Calculated properties

wurtzite AlN (P63mc), Ti on Al's site next to Zr on Al's site | r2SCAN | association energy (Ti_Al⁺ + Zr_Al⁺ → (Ti_Al-Zr_Al)²⁺, positive = bound) -0.50 eV | association energy (Ti_Al⁰ + Zr_Al⁺ → (Ti_Al-Zr_Al)⁺, positive = bound) 0.33 eV | association energy (Ti_Al⁰ + Zr_Al⁰ → (Ti_Al-Zr_Al)⁰, positive = bound) 0.99 eV | association energy (Ti_Al⁻ + Zr_Al⁰ → (Ti_Al-Zr_Al)⁻, positive = bound) 1.25 eV | association energy (Ti_Al⁻ + Zr_Al⁻ → (Ti_Al-Zr_Al)²⁻, positive = bound) 0.96 eV
rhombohedral BaTiF₆ (011̄2)/rhombohedral SrZrN₂ (101̄4) interface | r2SCAN+rVV10 | work of separation (WoS) 0.761 J m⁻² | shortest distance across the interface 2.30 Å | dipole-induced potential shift at the interface 0.821 eV
orthorhombic La₃Rh₂Ga₉ (Immm, orthorhombic) | r2SCAN | product of resistivity and electron mean free path along the least favourable axis 32.7 ×10⁻¹⁶ Ω m²
tetragonal Ta₂Ni (211)/SiC (110) (F4̄3m) interface | r2SCAN+rVV10 (remark: this method failed a lab check: work of separation) | work of separation (WoS) 4.48 J m⁻²
rhombohedral Al₂(CN₂)₃ (R3̄c, rhombohedral), Hᵢ, in the growth regime where the defect forms most readily | r2SCAN with HSE06 band edges | midgap formation energy 1.29 eV
orthorhombic TiW (Pmma, orthorhombic) | r2SCAN | mean net atomic charge of Ti from Bader analysis 1.01 e | mean net atomic charge of W from Bader analysis -1.01 e
orthorhombic Bi₂TeO₆ (110)/hexagonal BeO (101̄0) interface | r2SCAN+rVV10 | work of separation (WoS) 1.55 J m⁻² | shortest distance across the interface 1.61 Å | dipole-induced potential shift at the interface -0.09 eV
monoclinic K₂AuAlCl₆ (C2, monoclinic) | r2SCAN+rVV10 | m*h,a 2.6 m_0 | m*h,b 8.9 m_0
KNi2CoO6 (C2/c) | r2SCAN+U | net magnetic moment μ 0.00 μB per atom
monoclinic Na₃LaEr₂S₆ (C2/m, monoclinic) | r2SCAN shifted to the HSE06 gap | zero-frequency electronic refractive index 2.21 | ion-clamped dielectric constant 4.87 | RI at 589 nm 2.31 | Δn(λ → ∞) 0.115 | birefringence Δn at 589 nm 0.140 | Abbe number 16
cubic Ti₂TaMo (F4̄3m, cubic) | r2SCAN | theoretical density 9.18 g/cm3
hexagonal CaIr₃Si₂ (P6/mmm, hexagonal) | r2SCAN | σ_abs/V for a small spherical nanoparticle in water at λ = 400–700 nm 22 μm²/μm³ | σ_abs/V for a small spherical nanoparticle in water at λ = 700–1350 nm 4.3 μm²/μm³
monoclinic La₂ReOs₂B₅ (C2, monoclinic) | r2SCAN | absorptive part of the interband relative permittivity at 3 eV 15 | absorptive part of the interband relative permittivity at 5 eV 10
orthorhombic Sc₂Te₃ (Fdd2, orthorhombic) | r2SCAN+rVV10 | bulk modulus K 36 GPa
amorphous Co₆₂Zr₉Mo₆B₂₃ | r2SCAN (remark: a learned potential made the glass; this method failed its lab check) | κL(300 K) 0.82 W/(m K)
triclinic SrCaZr₈(PO₄)₁₂ (P1̄, triclinic) | HSE06 | calculated band-gap energy (incl. SOC) 6.29 eV
orthorhombic NaMgH₃ (Pnma, orthorhombic) | r2SCAN | average Bader volume of Na 9.1 Å³ | average Bader volume of Mg 5.8 Å³ | average Bader volume of H 13.3 Å³
Bi2MgO6 (P42/mnm) | r2SCAN | shear elastic modulus 70 GPa | Young's modulus E 181 GPa
Cs2ScU3O12 (R-3m) | r2SCAN | unscreened free-electron (Drude) plasma energy 1.11 eV | minimum unscreened ħω_p over polarizations 0.86 eV | lowest plasmon excitation energy 0.90 eV | width of the transparency window above the plasmon 2.32 eV | solar absorptance αs (opaque) 86 % | VLT (10 nm film) 92 %
Ca5Zn4 (P21/c) | r2SCAN | Ca 3d contribution to N(EF) in states per eV per Ca atom 0.79 | Zn 3d contribution to N(EF) in states per eV per Zn atom 0.005
cubic Fr₂LiYbBr₆ (Fm3̄m, cubic) | r2SCAN+rVV10 | electron band mass 19.00 m_0
usovite-type Ba₂CaCuCr₂F₁₄ | r2SCAN+U | average volume per atom 13.5 Å³/atom [lab value: volume 13.40 Å³/atom (diffraction)]
rhombohedral ZnHfN₂ (R3̄m, rhombohedral) | PBEsol | hole effective mass (harmonic mean over directions) 0.587 m_0 | isotropic shear modulus μ (Hill approximation) 52.60 GPa | aggregate Young's modulus Y (VRH) 145.7 GPa | C11 451.6 GPa | C12 139.5 GPa
tetragonal BaTiN₂ (I4̄2d, tetragonal) | PET-MAD-S 1.6 (machine-learned potential) | softest optical mode frequency at q = 0 (negative if unstable) 86.38 cm⁻¹
CuBe2GaS4 (I-42m) | r2SCAN | theoretical density 3.53 g/cm3 | E_hull (compound itself excluded from the hull) 27 meV/atom | cohesive energy per atom 4.21 eV per atom
tetragonal HfZr₂InC (P4/mmm, tetragonal) | r2SCAN | hafnium electric field gradient (Vzz) -58.7 ×10²¹ V/m² | electric field gradient asymmetry η at the hafnium nucleus 0.00 | absolute value of the nuclear quadrupole coupling constant of hafnium 4782 MHz | highest Hf NQR frequency 1025 MHz | zirconium electric field gradient (Vzz) -22.6 ×10²¹ V/m² | electric field gradient asymmetry η at the zirconium nucleus 0.03
orthorhombic Sr₂IrPtIn₄ (Amm2, orthorhombic), constrained to the Sr₂CoIrIn₄ lattice | r2SCAN | average distance from each atom to its closest neighbor 2.847 Å | mean bond length between the Pt site and its 9 nearest neighbours 2.932 Å
orthorhombic YBi₂F₁₁ (Ibam, orthorhombic) | r2SCAN | average volume per atom 16.0 Å³/atom
trigonal Ba₃CdTa₂O₉ (P3̄m1, trigonal), Ti_Ta | r2SCAN with HSE06 band edges | zero-phonon line (ZPL) for electron capture at q = 0 4.10 eV | E_rel (e⁻ capture at q = 0) 1.51 eV | average vibrational quantum for electron capture by a centre of charge 0 51 meV | lower bound on the Huang–Rhys factor S for electron capture in charge state 0 29.4 | classical activation energy for non-radiative electron capture by a centre of charge 0 1.11 eV | free-to-bound emission peak (radiative electron capture, initial q = 0) 2.59 eV
monoclinic Rb₂Li₂PaTe₄ (C2/m, monoclinic) | r2SCAN+rVV10 | ΔE_hull 0.0 meV/atom | cohesive energy per atom 3.68 eV per atom | theoretical density 5.08 g/cm3 | formation energy E_f calculated with spin–orbit coupling (SOC) -1.254 eV per atom
tetragonal Sc₂MgGe₂ (P4/mbm, tetragonal) | r2SCAN | ΔEf -0.77 eV per atom
monoclinic Y₂O₂IBr (C2/m, monoclinic) | r2SCAN+D3(BJ) | theoretical density 5.166 g/cm3 | average distance from each atom to its closest neighbor 2.512 Å | cell parameter a 20.80 Å | b 3.869 Å | lattice parameter c 6.661 Å | β (conventional cell) 91.83 degrees